Crystal	Space group	lab value	Functional	Remark	Result
Cu2P2O7	Imm2	-	r²SCAN	-	maximum magnetic moment on an individual atom 0.69 μ_B; magnetisation μ_0M 0.00 T; FM stabilisation energy against the most favourable competing order -19 meV per magnetic atom
tetragonal SrCo₃O₄	I-42m, #121	-	r²SCAN	-	maximum magnetic moment on an individual atom 2.40 μ_B
U2Ge	Pnma	-	r²SCAN	-	maximum magnetic moment on an individual atom 1.84 μ_B; magnetisation μ_0M 0.00 T; abs((N_↑ − N_↓)/(N_↑ + N_↓)) at E_F 0.0 %; FM stabilisation energy against the most favourable competing order -4 meV per magnetic atom
rhombohedral Na₂MgMn₂O₆	R-3, #148	-	r²SCAN+U	-	maximum magnetic moment on an individual atom 2.67 μ_B; magnetisation μ_0M 0.58 T; FM stabilisation energy against the most favourable competing order 0.0 meV per magnetic atom
KCuAsO4	Cc	-	r²SCAN	-	maximum magnetic moment on an individual atom 0.69 μ_B; magnetisation μ_0M 0.11 T; FM stabilisation energy against the most favourable competing order 1 meV per magnetic atom
monoclinic Sc₂Fe₂Ge₂C	C2/m, #12	-	r²SCAN	-	maximum magnetic moment on an individual atom 2.17 μ_B; magnetisation μ_0M 0.00 T; abs((N_↑ − N_↓)/(N_↑ + N_↓)) at E_F 0.0 %; FM stabilisation energy against the most favourable competing order -109 meV per magnetic atom
rhombohedral Na₃Fe₄O₈	R-3m, #166	-	r²SCAN	-	maximum magnetic moment on an individual atom 3.90 μ_B; magnetisation μ_0M 0.07 T; abs((N_↑ − N_↓)/(N_↑ + N_↓)) at E_F 100 %
monoclinic TlCrCl₃	C2/c, #15	-	r²SCAN+U+rVV10	-	maximum magnetic moment on an individual atom 3.46 μ_B; magnetisation μ_0M 0.38 T; FM stabilisation energy against the most favourable competing order 6 meV per magnetic atom
tetragonal UNpCl₈	I-4, #82	-	r²SCAN+U	-	maximum magnetic moment on an individual atom 2.90 μ_B; magnetisation μ_0M 0.23 T; FM stabilisation energy against the most favourable competing order 1 meV per magnetic atom
ThNi3Pt2	P6/mmm	-	r²SCAN	-	maximum magnetic moment on an individual atom 0.51 μ_B; magnetisation μ_0M 0.14 T; abs((N_↑ − N_↓)/(N_↑ + N_↓)) at E_F 30 %; FM stabilisation energy against the most favourable competing order 12 meV per magnetic atom
tetragonal MnSiN₂	P-4m2, #115	-	r²SCAN+rVV10	-	maximum magnetic moment on an individual atom 3.57 μ_B; magnetisation μ_0M 0.00 T; FM stabilisation energy against the most favourable competing order -610 meV per magnetic atom
tetragonal CsPtAg	P4/mmm, #123	-	r²SCAN	-	maximum magnetic moment on an individual atom 0.20 μ_B; magnetisation μ_0M 0.03 T; abs((N_↑ − N_↓)/(N_↑ + N_↓)) at E_F 66 %; FM stabilisation energy against the most favourable competing order 1.2 meV per magnetic atom
CsNbCl3	Fd-3m	-	r²SCAN+rVV10	the magnetic order is undecided	maximum magnetic moment on an individual atom 1.84 μ_B; magnetisation μ_0M 0.00 T; abs((N_↑ − N_↓)/(N_↑ + N_↓)) at E_F 0.0 %; FM stabilisation energy against the most favourable competing order -10 meV per magnetic atom
tetragonal Mn₅SiB₂	I4/mcm, #140	saturation moment per atom 0.7662 μB (polycrystal, 5 K, SQUID magnetometry)	r²SCAN	-	maximum magnetic moment on an individual atom 2.39 μ_B; magnetisation μ_0M 1.39 T; abs((N_↑ − N_↓)/(N_↑ + N_↓)) at E_F 45 %; FM stabilisation energy against the most favourable competing order 56.5 meV per magnetic atom
orthorhombic Rb₂KFeF₅	Pmm2, #25	-	r²SCAN+U	-	maximum magnetic moment on an individual atom 3.46 μ_B; magnetisation μ_0M 0.00 T; FM stabilisation energy against the most favourable competing order -27 meV per magnetic atom
monoclinic VBr₃	C2/c, #15	-	r²SCAN+U+rVV10	-	maximum magnetic moment on an individual atom 1.79 μ_B; magnetisation μ_0M 0.00 T; FM stabilisation energy against the most favourable competing order -37.4 meV per magnetic atom
A-site-ordered perovskite LaCu₃Mn₄O₁₂	-	-	r²SCAN	-	maximum magnetic moment on an individual atom 2.73 μ_B; magnetisation μ_0M 0.60 T; abs((N_↑ − N_↓)/(N_↑ + N_↓)) at E_F 100 %
ReP2O7	R-3	-	r²SCANh	-	maximum magnetic moment on an individual atom 1.51 μ_B; magnetisation μ_0M 0.00 T; FM stabilisation energy against the most favourable competing order -3 meV per magnetic atom
trigonal TlFeSe₂	P3m1, #156	TlFeSe2 (C2/m): ordered moment 2.1 μB (powder, for Fe, neutron diffraction)	r²SCAN	-	maximum magnetic moment on an individual atom 3.44 μ_B; magnetisation μ_0M 0.00 T; FM stabilisation energy against the most favourable competing order -267 meV per magnetic atom
tetragonal Ce₂NiN₂	I4/mmm, #139	-	r²SCAN	-	maximum magnetic moment on an individual atom 0.07 μ_B; magnetisation μ_0M 0.02 T; abs((N_↑ − N_↓)/(N_↑ + N_↓)) at E_F 11 %; FM stabilisation energy against the most favourable competing order 0.0 meV per magnetic atom
rhombohedral GdBrCl	R3m, #160	-	r²SCAN+rVV10	the magnetic order is undecided	maximum magnetic moment on an individual atom 7.30 μ_B; magnetisation μ_0M 1.12 T; FM stabilisation energy against the most favourable competing order 0.3 meV per magnetic atom
Li2VO3	C2/m	-	r²SCAN+U	-	maximum magnetic moment on an individual atom 0.78 μ_B; magnetisation μ_0M 0.00 T; FM stabilisation energy against the most favourable competing order -9.1 meV per magnetic atom
monoclinic CsPdSi	C2/m, #12	-	r²SCAN	-	maximum magnetic moment on an individual atom 0.06 μ_B; magnetisation μ_0M 0.02 T; abs((N_↑ − N_↓)/(N_↑ + N_↓)) at E_F 58 %; FM stabilisation energy against the most favourable competing order 14 meV per magnetic atom
cubic MnMoO₄	F-43m, #216	-	GGA-PBE	-	maximum magnetic moment on an individual atom 3.75 μ_B; magnetisation μ_0M 0.00 T; FM stabilisation energy against the most favourable competing order -42 meV per magnetic atom